{"compound": "Cu3RhTi4", "space_group": "P4mm", "method": "DFT-LDA", "V/N [Å^3/atom]": 13.6}
{"compound": "Fm-3m NiSi2(110) on Fm-3m MgS(100)", "method": "r2SCAN+rVV10", "shortest interfacial contact distance [Å]": 2.77, "interface dipole Δ [eV]": 0.60}
{"compound": "AgSrIO6", "space_group": "P312", "method": "r2SCAN shifted to the HSE06 gap", "refractive index extrapolated to infinite wavelength": 2.23, "optical permittivity ε_opt": 4.99, "refractive index at 589 nm": 2.66, "double refraction at long wavelengths": 0.395, "birefringence at 589 nm": 0.735, "direct absorption edge (α = 1 μm⁻¹) [eV]": 2.17}
{"compound": "VCaTeO6", "space_group": "P-31c", "method": "DFT (r2SCAN)", "V/N [Å^3/atom]": 12.7}
{"compound": "CaMnRhAs2", "space_group": "I-4m2", "method": "DFT (r2SCAN)", "V/N [Å^3/atom]": 18.7}
{"compound": "Nd3Li4Ge4", "space_group": "Immm", "method": "DFT (r2SCAN)", "density of states at the Fermi energy [per eV per atom]": 0.24}
{"compound": "CO2", "space_group": "P42/mnm", "system": "at 2 GPa", "method": "HSE06+D3", "V/N [Å^3/atom]": 12.9, "observed": "CO2 (Pa-3) at ambient pressure: volume = 14.82 Å³/atom (150 K, diffraction)"}
{"compound": "tungstenite (WS2)", "space_group": "P63/mmc", "system": "Ni atom occupying a W lattice site (NiW)", "method": "r2SCAN+rVV10 with HSE06 band edges", "acceptor level (1-/0) above E_v [eV]": 0.70, "acceptor level (1-/0) below E_c [eV]": 0.88, "double acceptor level (2-/1-) above E_v [eV]": 1.30, "double acceptor level (2-/1-) below E_c [eV]": 0.28}
{"compound": "rhombohedral perovskite NbKO3", "method": "DFT (r2SCAN)", "heat of formation [eV atom⁻¹]": -2.78, "observed": "NbKO3 (orthorhombic perovskite, Amm2): formation enthalpy = -1336 kJ/mol (powder, 298 K, oxide melt solution calorimetry with thermochemical cycle)"}
{"compound": "MnFe5B3", "space_group": "C222", "method": "DFT (r2SCAN)", "calculated band gap [eV]": 0.00}
{"compound": "AuSrBa", "space_group": "P3m1", "method": "r2SCAN+rVV10", "DOS at the Fermi level (SOC included) [per eV per atom]": 1.10}
{"compound": "SnNa2Si2O7", "space_group": "P-1", "method": "DFT (r2SCAN)", "CBM effective mass [m_e]": 0.47}